First-principles data

M'-type YTaO4 by HSE06 → unit cell dimension a 5.111 Å, unit-cell edge length b 5.474 Å, unit-cell edge length c 5.292 Å, mass per unit volume 7.537 g/cm³, mean NN distance 1.971 Å, interaxial angle β in the conventional cell 96.51 degrees [lab value: a = 5.108 Å (powder XRD, on the paper's own axes); YTaO4 (M' monoclinic, P2/c): density = 7.55 g/cm³ (lightly doped phosphor)]
ruthenium nickel silicide RuNi3Si4 [No. 146], Sb-for-Si substitution (next to 6 Ni, 1 Ru and 6 Si), substituted fraction x = 1/16 by r²SCAN → unit cell dimension a 6.395 Å, unit-cell edge length c 8.022 Å, mean distance between the dopant and its 13 nearest neighbours 2.715 Å, relative change in volume per atom 2.726 %